Task: estimate the r²SCAN+rVV10 result for CsYZnSe3 (cesium yttrium zinc selenide) (Cmcm, no. 63) (300 K).
Answer: frequency below which heat is carried (50%) 46 cm-1 and frequency below which heat is carried (90%) 133 cm-1

Task: estimate the r²SCAN result for the Ca3AsP2(10-10) surface (P-62m, no. 189).
Answer: surface energy 1.06 J/m²

Q: What does r²SCAN+D4 give for rhombohedral TiF3 (R-3c, no. 167)?
A: The volume is 14.0 Å³ per atom.
Experiment gives it a volume of 14.53 Å³/atom (diffraction).

Q: What does LDA give for the Sc-Ti-In compound Sc2TiIn (P4/mmm, no. 123) (lattice fixed to that of Sc2ZrIn)?
A: The density of states within about 0.2 eV of the Fermi level is 1.224 states/eV per atom and the mean Fermi velocity is 2.598 10⁵ m/s.

Q: What does r²SCAN with spin–orbit coupling give for electrons in the conduction band of half-Heusler TiIrSb (F-43m, no. 216) (remark: The undoped crystal's own electrons and holes change the coefficient by 10 μV/K or more up to 10¹⁹ per cm³ at 900 K, and the second set's often at heavier doping and lower temperature too. Those values hang on the gap, and on giving electrons and holes the same relaxation time. HSE06 gives these bands a gap of 1.59 eV)?
A: The Seebeck coefficient at 600 K (doping 1e+18 per cm³) is -661 μV/K, the Seebeck coefficient at 600 K (doping 1e+19 per cm³) is -464 μV/K, the Seebeck coefficient at 600 K (doping 1e+20 per cm³) is -274 μV/K and the Seebeck coefficient at 600 K (doping 1e+21 per cm³) is -138 μV/K.

Task: estimate the r²SCAN+rVV10 result for I4/mmm In(101) on top of P21/c As2S3(010).
Answer: shortest distance across 2.97 Å and interface dipole -0.42 eV

Task: estimate the r²SCAN with hybrid band edges result for amorphous Lu0.6Zr0.4O1.03N0.44 on GaN (remark: a learned potential made the glass).
Answer: hole barrier -0.31 eV

Task: estimate the r²SCAN+rVV10 with HSE06 band edges result for Si-site Al (Al_{Si}) in SiSeS (C2/m, no. 12) (in the growth environment that most promotes this defect) (remark: further charges may be stable).
Answer: formation energy with Fermi level at valence band top (charge 0) 0.82 eV and formation energy with Fermi level at valence band top (charge -1) 1.87 eV

Task: estimate the r²SCAN result for LaYCu2O2Se2 (P4mm, no. 99).
Answer: gap slope with pressure 51.7 meV/GPa, calculated gap slope with log volume -4.35 eV, calculated least direct gap slope with log volume -4.35 eV and hydrostatic bulk modulus 84.0 GPa

Q: What does r²SCAN+rVV10 give for C8H22Al2F2N2O8P2 (P-1)?
A: The bulk modulus is 20 GPa.

Task: estimate the r²SCAN result for TaAlB (Cmcm).
Answer: colour CIELAB (L*) 71, colour CIELAB (a*) -1, colour CIELAB (b*) -5 and colour CIELAB (C*) 6

Q: What does r²SCAN give for LiScRhSb (lithium scandium rhodium antimonide) (F-43m, no. 216)?
A: The lattice constant a is 6.407 Å, the density is 6.984 g/cm³ and the mean distance to the nearest neighbour is 2.774 Å.

Q: What does r²SCAN+rVV10 give for I-42m Cu2CdGeTe4(110) on top of I-42d SiO2(100)?
A: The shortest distance across is 1.86 Å.

Task: estimate the r²SCAN+rVV10 result for minyulite (KAl2(PO4)2F·4H2O).
Answer: bulk over shear modulus 1.61, longitudinal sound speed 6.65 km/s, transverse sound speed 3.87 km/s, mean sound speed 4.30 km/s, Debye temperature 605 K and minimum lattice thermal conductivity 1.8 W/(m K)

Q: What does r²SCAN with spin–orbit coupling give for KAcZn2H8 (potassium actinium zinc hydride) (P-3, no. 147)?
A: The valence spin splitting is 0.00 meV, the valence spin splitting coefficient α is 0.00 eV Å, the conduction spin splitting is 0.00 meV and the conduction spin splitting coefficient α is 0.00 eV Å.

Task: estimate the r²SCAN result for Rb2PtH4 (rubidium platinum hydride) (P42/mnm, no. 136).
Answer: hole mass (in the ab plane) 26 m_e and hole mass (along c) 23 m_e